Computed values

Calculations on Ca2TiSnO6 [P4/mmm] with vdW-DF-C09 (remark: doubtful) yield an average electron effective mass of 1.68 m_0. Calculations on MoO3 [P6_3/m, No. 176] with HSE06 yield a calculated minimum direct band gap of 4.42 eV. Experiment gives MoO3 (orthorhombic alpha-MoO3, Pnma) a smallest direct gap of 3.2 eV (nanostructure, diffuse reflectance spectroscopy). Calculations on BaCdTiSe4 [I-4, No. 82] with r2SCAN, static, by perturbation theory yield a powder-averaged static SHG coefficient of 49.27 pm/V and a maximum static SHG coefficient for parallel polarizations of 67.31 pm/V. Calculations on Va_F⁰ in cubic BaF2 [Fm-3m, No. 225] (calculated in a cell of 24 atoms) with PBEsol+D3 (remark: doubtful) yield a total magnetization of the cell of 0.000 μB and a highest spin moment of any atom of 0.000 μB. With r2SCAN+U, we obtain for Fe3O(BO3)2 [P-1, No. 2] a net spin moment of 0.00 μ_B/atom. Calculations on CuAu-ordered GaP0.5As0.5 (-2% (001) biaxial strain) with r2SCAN yield a calculated Eg (direct) of 1.649 eV. In experiments on GaP0.5As0.5 (alloy, F-43m), the smallest direct gap is 2.04 eV (polycrystal, 1e+17 carriers per cm³, 300 K, electroreflectance). With r2SCAN, we obtain for LuPdPb [P6_3mc, No. 186] a net spin moment of 0.00 μ_B/atom. Calculations on Ba4PtS3 [Pm-3m, No. 221] with HSE06 yield a calculated VBM–CBM gap of 2.39 eV. With r2SCAN, we obtain for Rb2Hg2MnS4 [C2/c, No. 15] a net spin moment of 0.00 μ_B/atom. Calculations on Sn2OS [P4/nmm, No. 129] with r2SCAN+rVV10 yield a D_calc of 5.42 g/cm³, a formation energy with respect to competing phases of 86 meV per atom and a cohesive energy (E_coh) of 4.12 eV/atom. With PBEsol, we obtain for CaMoTeO6 [P-42_1m, No. 113] (compare: mixture) a V_PBEsol of 14.09 Å3/atom and an E_f (PBEsol) of -2.036 eV/atom. Calculations on Li3H2F [P-3m1] with a symmetry test for piezoelectricity yield an absolute c-axis piezoelectric strain coefficient d33 of 0.0 pC/N, a highest piezoelectric coupling k² for thickness-longitudinal vibration of 0.0 %, a piezoelectric charge coefficient d33 along the direction of its maximum of 0.0 pC/N, a highest longitudinal piezoelectric stress constant of 0.00 C/m², a largest thin-film transverse piezoelectric coefficient e31,f of 0.00 C/m² and a maximum longitudinal piezoelectric voltage coefficient of 0 mV m/N. With HSE06, we obtain for KYGeS4 [P2_1, No. 4] a calculated VBM–CBM gap of 3.52 eV. Measurements on it find a band gap of 3.15 eV. With PET-OMAD-S (machine-learned potential), we obtain for LuBi2O4Cl [P4/mmm, No. 123] (remark: without LO-TO splitting) a highest optical phonon frequency at Γ of 500 1/cm. Calculations on SrBrO2(ClO2) [Cm] with GW (G0W0 from r2SCAN) yield a calculated VBM–CBM gap of 4.30 eV. Calculations on YAlN2 [P3m1, No. 156] (-2% (0001) biaxial strain) with LDA yield a cell volume per atom of 13.5 Å3/atom. With r2SCAN, we obtain for Sr2Mg2Rh [P21/m] a planar-surface αs of 35 %, a −ε1/ε2 at 633 nm of 0.69, a power reflection coefficient at 633 nm of 58 %, a light transmittance τv of a layer of thickness 10 nm under daylight illumination of 44 %, a polarised reflectance contrast ΔR at 633 nm of 19 points and an average interband ε2 from 800 to 2500 nm of 32.5. Calculations on MoRu3 [P-6m2, No. 187] with PBEsol yield a room-temperature resistivity of 16.0 μΩ cm. Calculations on Ag2S [Pn-3m, No. 224] with PBEsol yield an elastic modulus C11 of 54.50 GPa, an elastic modulus C12 of 54.39 GPa and an elastic modulus C44 of -1.48 GPa. Calculations on alpha-B [R-3m, No. 166] (-1% (0001) biaxial strain) with r2SCAN+rVV10 yield a calculated Eg (direct) of 1.759 eV. Experiment gives B (amorphous) a smallest direct gap of 1.38 eV (film, from spectral dependence of imaginary permittivity, optical constants). Calculations on GeSbAs2Te [P1, No. 1] with vdW-DF3-opt2 yield a ΔHf of 0.00 eV/atom. Calculations on RbScMo2O8 [P-3m1, No. 164] with r2SCAN yield a ΔHf of -2.58 eV/atom. Calculations on RbNiO2 [I-42d, No. 122] with r2SCAN+U yield a ΔHf of -1.18 eV/atom. Calculations on chalcopyrite AgAlTe2 with r2SCAN+rVV10 yield a cell volume per atom of 30.2 Å3/atom. Measurements on it find a volume of 29.31 Å³/atom (diffraction). Calculations on InS [I4/mmm, No. 139] with r2SCAN+rVV10 yield a D_calc of 5.54 g/cm³ and a cohesive energy (E_coh) of 3.54 eV/atom. In the lab, InS (Pnnm) shows a density of 5.18 g/cm³. Calculations on Mg(BrO3)2 [P2_1/c, No. 14] with r2SCAN yield a net spin moment of 0.00 μ_B/atom. With band alignment in G0W0 (on r2SCAN's bands), we obtain for the Bi2HgTiO6 (11-20) surface [R3, No. 146] a G0W0 ionization potential of the most stable surface of 6.78 eV and a depth of the G0W0 quasiparticle conduction band edge below the vacuum level of 3.39 eV. With r2SCAN+rVV10, we obtain for MgBeC [P63/mmc] a D_calc of 2.65 g/cm³, a formation energy with respect to competing phases of 170 meV per atom and a cohesive energy (E_coh) of 4.45 eV/atom. With r2SCAN, we obtain for LiW3O9 [P4/mmm, No. 123] a ΔHf of -2.27 eV/atom. With r2SCAN, we obtain for elpasolite Cs2KInF6 [Fm-3m] a cell volume per atom of 19.9 Å3/atom. Calculations on alpha-SeO2 with r2SCAN yield a ΔHf of -0.70 eV/atom. Experiment gives it a formation enthalpy of -236.1 kJ/mol (298 K). Calculations on LiReO4 [I-4] with r2SCAN+rVV10 yield a D_calc of 3.36 g/cm³, a formation energy with respect to competing phases of 57 meV per atom and a cohesive energy (E_coh) of 5.44 eV/atom. When LiReO4 (phase not stated) is measured, the density is 4.61 g/cm³.